DFT results

| Formula | Symmetry | Method | Emission energy E$_{em}$ of Mn²⁺ [eV] |
|---|---|---|---|
| Mg$_{3}$(SO$_{4}$)$_{2}$(SeO$_{4}$) | I4$_{1}$/amd, No. 141 | a hybrid's calculation of manganese's light (HSE06 ΔSCF on r²SCAN+U's structure, scaled to measurement) | 2.6 |